We ran GGA-PBEsol on CoNi5 (P4/mmm) (-1.6% uniaxial strain along [110]) and found that its lowest zone-centre optic mode frequency (negative when imaginary) is 110.6 1/cm.
When Ca<sub>8</sub>RhAu<sub>2</sub> (C2/m, monoclinic) is calculated with r2SCAN meta-GGA, the C<sub>11</sub> is 27.8 GPa, the C<sub>12</sub> is 23.2 GPa, the C<sub>13</sub> is 19.5 GPa, the C<sub>22</sub> is 43.6 GPa, the C<sub>23</sub> is 18.7 GPa and the C<sub>33</sub> is 30.8 GPa.
We ran GGA-PBEsol on Sc<sub>5</sub>Zr<sub>5</sub>N<sub>4</sub>(10-12) (P-3m1, trigonal) and found that its surface energy is 1.71 J/m^2.
When N substituting for Se (N<sub>Se</sub>) in Cu<sub>2</sub>CdGeSe<sub>2</sub>S<sub>2</sub> (C2, monoclinic) (in the growth that favours it most) is calculated with r²SCAN with HSE06 band edges, the ΔE<sub>f</sub>(q = 0) with the Fermi energy at the VBM is 3.30 eV and the ΔE<sub>f</sub>(q = -1) with the Fermi energy at the VBM is 3.35 eV.
We ran r2SCAN meta-GGA on ScGe (Cmcm, orthorhombic) and found that its V/N is 19.1 Å3/atom.
When P63/mmc Lu(0001) on I-42d AgInTe2(110) is calculated with r²SCAN+rVV10, the minimum atom–atom distance between film and substrate is 2.87 Å and the interface dipole barrier is -0.76 eV.
When ordered Sr<sub>0.5</sub>Ca<sub>1.5</sub>CuO<sub>3</sub> (Cm, monoclinic) is calculated with r²SCAN+U, the n(Cu 3d) per atom summed over filled states is 9.3, the centre of gravity of the occupied Cu 3d states with respect to the top of the valence band is -4.09 eV, the n(O 2p) per atom summed over filled states is 5.3 and the centre of gravity of the occupied O 2p states with respect to the top of the valence band is -2.39 eV.
We ran r2SCAN meta-GGA on Na<sub>2</sub>BeS<sub>2</sub> (Ibam, orthorhombic) and found that its formation energy relative to the convex hull is 0.0 meV/atom, its cohesive energy per atom is 3.66 eV per atom and its crystal density is 2.16 g/cc.
When AgInSn (Ima2, orthorhombic) is calculated with r2SCAN meta-GGA, the density of electronic states at ε<sub>F</sub> is 0.40 per eV per atom.
When Y<sub>6</sub>WSe<sub>12</sub> (R-3, rhombohedral) is calculated with r2SCAN meta-GGA, the calculated lowest direct bandgap is 0.568 eV.
When C<sub>12</sub>H<sub>17</sub>NO<sub>2</sub>S<sub>4</sub> (P-1, triclinic) is calculated with r²SCAN + SOC, the valence-band spin-splitting energy is 0.00 meV, the linear-in-k valence-band spin-splitting parameter is 0.00 eV Å, the spin-orbit-induced spin splitting in the conduction band is 0.00 meV and the spin-splitting coefficient α<sub>CB</sub> is 0.00 eV Å.
When Nd<sub>3</sub>Tb(PO<sub>4</sub>)<sub>4</sub> (Cm, monoclinic) is calculated with r2SCAN meta-GGA, the hole effective mass along [010] is 2.8 m_e, the m<sub>h</sub>* along [10−1] is 3.2 m_e and the m<sub>h</sub>* along [101] is 8.9 m_e.
When Se substituting for Sb (Se<sub>Sb</sub>) in ordered AlAs<sub>0.5</sub>Sb<sub>0.5</sub> (C2/m, monoclinic) (1 in 18) is calculated with optPBE-vdW (remark: doubtful: it includes the strain energy of another functional's geometry), the ΔE<sub>sub</sub> is -1.34 eV.
When ZnMnO<sub>2</sub> (I-42d, tetragonal) is calculated with r2SCAN meta-GGA, the average spin moment per Mn atom including induced moments is 4.87 μB.
When MnIr<sub>4</sub>CuGa<sub>2</sub> (P4/mmm, tetragonal) is calculated with r2SCAN meta-GGA, the shortest Ir–Cu bond length is 2.60 Å, the shortest Ir–Ga bond length is 2.60 Å and the shortest Mn–Ir bond length is 2.60 Å.
We ran r2SCAN meta-GGA on HfTaMo<sub>4</sub> (Cmmm, orthorhombic) and found that its C<sub>11</sub> is 358 GPa, its C<sub>12</sub> is 142 GPa, its C<sub>13</sub> is 187 GPa, its C<sub>22</sub> is 363 GPa, its C<sub>23</sub> is 138 GPa and its C<sub>33</sub> is 355 GPa.
We ran r2SCAN meta-GGA on La<sub>3</sub>YFe<sub>4</sub>O<sub>12</sub> (Pm, monoclinic) and found that its Neel temperature is 641 K, its molecular-field ordering temperature is 876 K, its Weiss temperature θ<sub>W</sub> is -810 K, its bandwidth of spin-wave excitations is 101 meV and its maximum magnon propagation speed is 36 km s⁻¹.
We ran r2SCAN meta-GGA on BaEu<sub>2</sub>PtO<sub>5</sub> (P-4b2, tetragonal) and found that its vibrational Helmholtz free energy at 50 K is 46 meV/atom, its vibrational Helmholtz free energy at 100 K is 43 meV/atom, its vibrational Helmholtz free energy at 200 K is 28 meV/atom, its vibrational Helmholtz free energy at 298 K is 3 meV/atom, its vibrational Helmholtz free energy at 600 K is -113 meV/atom and its vibrational Helmholtz free energy at 1000 K is -323 meV/atom.
When Ta2NiPdAl2 (C2/m) is calculated with HSE06 hybrid DFT, the formation energy is -0.51 eV per atom.
When BaMgIn (C2/m, monoclinic) is calculated with r2SCAN meta-GGA, the electric field gradient V<sub>zz</sub> at Ba is 6.32 ×10²¹ V/m², the electric field gradient asymmetry η at the barium nucleus is 0.33, the absolute value of the nuclear quadrupole coupling constant of barium is 36.1 MHz, the highest-frequency Ba NQR line is 18.4 MHz, the electric field gradient V<sub>zz</sub> at Mg is -0.40 ×10²¹ V/m² and the electric field gradient asymmetry η at the magnesium nucleus is 0.93.
When Sr<sub>2</sub>CoCuSn<sub>4</sub> (Amm2, orthorhombic) is calculated with r2SCAN meta-GGA, the density of electronic states at ε<sub>F</sub> is 0.40 per eV per atom.
When C<sub>10</sub>H<sub>14</sub>CuO<sub>4</sub> (P2<sub>1</sub>/c, monoclinic) is calculated with r²SCAN+rVV10, the calculated energy band gap is 1.70 eV.
When I41/amd Mo2N(100) on Pnma MgB4(100) is calculated with r²SCAN+rVV10 (remark: this method failed a lab check: work of separation), the work of separation per unit area is 2.12 J/m^2.
When Ca2VO4 (P21/c) is calculated with r²SCAN+U, the V/N is 13.2 Å3/atom.
Experiment gives BPO4 (I-4) a volume of 10.38 Å³/atom (diffraction). When cristobalite-type BPO4 (I-4) is calculated with r2SCAN meta-GGA, the V/N is 10.5 Å3/atom.
When VO(PO<sub>4</sub>) (P4/n, tetragonal) is calculated with r²SCAN+rVV10 shifted to the HSE06 gap, the refractive index extrapolated to infinite wavelength is 2.04, the high-frequency relative permittivity is 4.18, the RI at 589 nm is 2.13, the birefringence in the long-wavelength limit is 0.057, the 589 nm birefringence is 0.111 and the Abbe value is 15.
We ran r2SCAN meta-GGA on Sr<sub>2</sub>RhIr<sub>3</sub>Ge<sub>4</sub> (P-4m2, tetragonal) and found that its maximum ρλ over the transport axes is 70.9 ×10⁻¹⁶ Ω m².
We ran r2SCAN meta-GGA on PdSn<sub>3</sub> on ZnO (000-1) and found that its interface energy per unit area is 0.95 J/m^2.
We ran r²SCAN+rVV10 on Ag2CuBr3 (P3m1) and found that its energy separation between the two highest valence bands is 0.00 eV.
We ran rev-vdW-DF2 on Mg<sub>2</sub>Ir<sub>5</sub>GaB<sub>2</sub> (P4/mbm, tetragonal) and found that its density of electronic states g(E) within roughly 0.4 eV on either side of the Fermi level is 0.300 states/eV per atom.
When Ag<sub>2</sub>Sn (Cmcm, orthorhombic) is calculated with HSE06 hybrid DFT, the V/N is 20.0 Å3/atom.
We ran r²SCAN+U on Ba3NiGe2O8 (P-3m1) and found that its average spin moment per Ni atom including induced moments is 2 μB.